## Mo2BiAgO8 (I-4)
DFT-r2SCAN results
entropy of lattice vibrations at 50 K: 38 J/(mol K)
entropy of lattice vibrations at 100 K: 106 J/(mol K)
entropy of lattice vibrations at 200 K: 218 J/(mol K)
entropy of lattice vibrations at 298 K: 305 J/(mol K)
entropy of lattice vibrations at 600 K: 485 J/(mol K)
entropy of lattice vibrations at 1000 K: 630 J/(mol K)

## Sn2SbSe3 (Immm)
r2SCAN+rVV10 results
energy above the convex hull: 133 meV per atom
E_coh: 3.24 eV per atom
total density of states (TDOS) at EF: 0.32 per eV per atom
bare electronic specific heat coefficient γ: 4.44 mJ/(mol K²)
ρ_calc: 6.21 g/cm³
heat of formation with spin-orbit effects included: -0.262 eV per atom

## IrRh3Th2Si4 (P-4m2)
DFT-r2SCAN results
energy above the convex hull: 12 meV per atom
E_coh: 6.54 eV per atom
total density of states (TDOS) at EF: 0.54 per eV per atom
bare electronic specific heat coefficient γ: 12.8 mJ/(mol K²)
ρ_calc: 10.39 g/cm³
heat of formation with spin-orbit effects included: -1.137 eV per atom

## C5H6LiN3O3 (P21/c)
r2SCAN+rVV10 results
entropy of lattice vibrations at 50 K: 16 J/(mol K)
entropy of lattice vibrations at 100 K: 54 J/(mol K)
entropy of lattice vibrations at 200 K: 126 J/(mol K)
entropy of lattice vibrations at 298 K: 193 J/(mol K)
entropy of lattice vibrations at 600 K: 365 J/(mol K)
entropy of lattice vibrations at 1000 K: 535 J/(mol K)

## Al2CuNi3 (P4/mmm)
PBEsol+DMFT results
electronic specific heat coefficient: 8.118 mJ/(mol K²)

## BaAu2F8 (I422)
DFT-r2SCAN results
entropy of lattice vibrations at 50 K: 63 J/(mol K)
entropy of lattice vibrations at 100 K: 140 J/(mol K)
entropy of lattice vibrations at 200 K: 260 J/(mol K)
entropy of lattice vibrations at 298 K: 348 J/(mol K)
entropy of lattice vibrations at 600 K: 522 J/(mol K)
entropy of lattice vibrations at 1000 K: 659 J/(mol K)

## Lu2TiO5 (Pnma)
DFT-r2SCAN results
entropy of lattice vibrations at 50 K: 11.2 J/(mol K)
entropy of lattice vibrations at 100 K: 40.8 J/(mol K)
entropy of lattice vibrations at 200 K: 105.6 J/(mol K)
entropy of lattice vibrations at 298 K: 160.8 J/(mol K)
entropy of lattice vibrations at 600 K: 280.8 J/(mol K)
entropy of lattice vibrations at 1000 K: 377.6 J/(mol K)

## FeCo8 (C2/m)
PBEsol+DMFT results
electronic specific heat coefficient: 110.70 mJ/(mol K²)

## Ga5RuLa (P4/mmm)
DFT-r2SCAN results
energy above the convex hull: 100 meV per atom
E_coh: 3.97 eV per atom
total density of states (TDOS) at EF: 0.32 per eV per atom
bare electronic specific heat coefficient γ: 5.25 mJ/(mol K²)
ρ_calc: 7.15 g/cm³

## ThCr2Si2-type Co2ScSi2
DFT-r2SCAN results
heat capacity at 50 K and constant volume: 11.5 J/(mol K)
heat capacity at 100 K and constant volume: 45.0 J/(mol K)
heat capacity at 200 K and constant volume: 88.0 J/(mol K)
heat capacity at 298 K and constant volume: 105.5 J/(mol K)
heat capacity at 600 K and constant volume: 119.5 J/(mol K)
heat capacity at 1000 K and constant volume: 122.5 J/(mol K)

## PdNiLa2Ge4 (Amm2)
DFT-r2SCAN results
energy above the convex hull: 2 meV per atom
E_coh: 4.86 eV per atom
total density of states (TDOS) at EF: 0.42 per eV per atom
bare electronic specific heat coefficient γ: 8.00 mJ/(mol K²)
ρ_calc: 7.52 g/cm³

## Ag2RhMg8 (C2/m)
DFT-r2SCAN results
energy above the convex hull: 40 meV per atom
E_coh: 2.45 eV per atom
total density of states (TDOS) at EF: 0.33 per eV per atom
bare electronic specific heat coefficient γ: 8.6 mJ/(mol K²)
ρ_calc: 4.00 g/cm³

## NbTi3CN3 (P3m1)
PBEsol+DMFT results
electronic specific heat coefficient: 18.576 mJ/(mol K²)

## YCo2Zn (R3m), (11-20) surface, 6.0 Å film
PBEsol+DMFT results
electronic specific heat coefficient: 38.604 mJ/(mol K²)

## SbRh3 (Pm-3m)
PBEsol+DMFT results
electronic specific heat coefficient: 4.512 mJ/(mol K²)

## RhBiS (P213)
DFT-r2SCAN results
frequency of the lowest Γ-point optical mode (negative values denote imaginary frequencies): 81.97 cm⁻¹
linear CTE α_avg (300 K): 8.384 ppm/°C
Gruneisen gamma at 300 K: 1.541
heat capacity at 300 K under constant pressure: 70.14 J/(mol K)
third-law entropy at 298.15 K: 94.23 J/(mol K)

## InCo (Pm-3m)
PBEsol+DMFT results
electronic specific heat coefficient: 9.954 mJ/(mol K²)

## BiSnIn14 (P4/mmm)
DFT-r2SCAN results
E_coh: 2.42 eV per atom
total density of states (TDOS) at EF: 0.44 per eV per atom
bare electronic specific heat coefficient γ: 16.5 mJ/(mol K²)
ρ_calc: 7.47 g/cm³
heat of formation with spin-orbit effects included: 0.029 eV per atom

## CuRaAs (P63/mmc)
r2SCAN+rVV10 results
energy above the convex hull: 0.0 meV per atom
E_coh: 3.74 eV per atom
total density of states (TDOS) at EF: 0.07 per eV per atom
bare electronic specific heat coefficient γ: 0.45 mJ/(mol K²)
ρ_calc: 7.68 g/cm³
heat of formation with spin-orbit effects included: -0.787 eV per atom

## AuCoNb (I4mm)
DFT-r2SCAN results
energy above the convex hull: 62 meV per atom
E_coh: 4.92 eV per atom
total density of states (TDOS) at EF: 0.33 per eV per atom
bare electronic specific heat coefficient γ: 2.31 mJ/(mol K²)
ρ_calc: 12.59 g/cm³
heat of formation with spin-orbit effects included: -0.089 eV per atom

## Mg5Pt2Ag (Pbam)
DFT-r2SCAN results
energy above the convex hull: 75 meV per atom
E_coh: 3.38 eV per atom
total density of states (TDOS) at EF: 0.28 per eV per atom
bare electronic specific heat coefficient γ: 5.28 mJ/(mol K²)
ρ_calc: 7.49 g/cm³
heat of formation with spin-orbit effects included: -0.507 eV per atom

## cubic perovskite barium lithium hydride (LiBaH3)
DFT-r2SCAN results
heat capacity at 50 K and constant volume: 15.5 J/(mol K)
heat capacity at 100 K and constant volume: 27.0 J/(mol K)
heat capacity at 200 K and constant volume: 50.0 J/(mol K)
heat capacity at 298 K and constant volume: 71.0 J/(mol K)
heat capacity at 600 K and constant volume: 104.5 J/(mol K)
heat capacity at 1000 K and constant volume: 116.5 J/(mol K)

## Al2CuCo3 (P4mm)
PBEsol+DMFT results
electronic specific heat coefficient: 45.864 mJ/(mol K²)

## BaAu11In (C2/m)
DFT-r2SCAN results
energy above the convex hull: 21 meV per atom
E_coh: 3.49 eV per atom
total density of states (TDOS) at EF: 0.28 per eV per atom
bare electronic specific heat coefficient γ: 8.6 mJ/(mol K²)
ρ_calc: 15.37 g/cm³
heat of formation with spin-orbit effects included: -0.245 eV per atom

## ZrNi4Zn (F-43m)
DFT-r2SCAN results
energy above the convex hull: 0.0 meV per atom
E_coh: 4.70 eV per atom
total density of states (TDOS) at EF: 0.57 per eV per atom
bare electronic specific heat coefficient γ: 8.10 mJ/(mol K²)
ρ_calc: 8.60 g/cm³

## Mg6Au5Sn (Immm)
DFT-r2SCAN results
energy above the convex hull: 46 meV per atom
E_coh: 3.06 eV per atom
total density of states (TDOS) at EF: 0.26 per eV per atom
bare electronic specific heat coefficient γ: 7.3 mJ/(mol K²)
ρ_calc: 9.44 g/cm³
heat of formation with spin-orbit effects included: -0.513 eV per atom

## AuPtTi6 (Pm-3)
DFT-r2SCAN results
energy above the convex hull: 2 meV per atom
E_coh: 5.19 eV per atom
total density of states (TDOS) at EF: 0.74 per eV per atom
bare electronic specific heat coefficient γ: 14.00 mJ/(mol K²)
ρ_calc: 8.71 g/cm³
heat of formation with spin-orbit effects included: -0.561 eV per atom

## platinum monoboride (PtB) (P-3m1)
DFT-r2SCAN results
frequency of the lowest Γ-point optical mode (negative values denote imaginary frequencies): 70.06 cm⁻¹
linear CTE α_avg (300 K): 7.024 ppm/°C
linear thermal expansion coefficient perpendicular to the c axis at 300 K: 8.219 ppm/°C
linear thermal expansion coefficient parallel to the c axis at 300 K: 4.633 ppm/°C
Gruneisen gamma at 300 K: 1.629
heat capacity at 300 K under constant pressure: 38.50 J/(mol K)

## lead oxymolybdate (Pb2MoO5) (C2/m)
DFT-r2SCAN results
heat capacity at 50 K and constant volume: 62.4 J/(mol K)
heat capacity at 100 K and constant volume: 100.0 J/(mol K)
heat capacity at 200 K and constant volume: 140.8 J/(mol K)
heat capacity at 298 K and constant volume: 161.6 J/(mol K)
heat capacity at 600 K and constant volume: 186.4 J/(mol K)
heat capacity at 1000 K and constant volume: 194.4 J/(mol K)
experiment: heat capacity = 172 J/(mol K) (powder, 298.15 K, thermal relaxation calorimetry)

## MgRhSi (Pnma)
DFT-r2SCAN results
energy above the convex hull: 0.0 meV per atom
E_coh: 4.69 eV per atom
total density of states (TDOS) at EF: 0.37 per eV per atom
bare electronic specific heat coefficient γ: 2.58 mJ/(mol K²)
ρ_calc: 5.62 g/cm³

## LaOSe (Cmce)
DFT-r2SCAN results
heat capacity at 50 K and constant volume: 21.3 J/(mol K)
heat capacity at 100 K and constant volume: 42.6 J/(mol K)
heat capacity at 200 K and constant volume: 61.5 J/(mol K)
heat capacity at 298 K and constant volume: 67.8 J/(mol K)
heat capacity at 600 K and constant volume: 72.9 J/(mol K)
heat capacity at 1000 K and constant volume: 74.1 J/(mol K)

## RuMg2H4 (Cmcm)
DFT-r2SCAN results
entropy of lattice vibrations at 50 K: 4.2 J/(mol K)
entropy of lattice vibrations at 100 K: 20.3 J/(mol K)
entropy of lattice vibrations at 200 K: 59.5 J/(mol K)
entropy of lattice vibrations at 298 K: 93.8 J/(mol K)
entropy of lattice vibrations at 600 K: 175.0 J/(mol K)
entropy of lattice vibrations at 1000 K: 248.5 J/(mol K)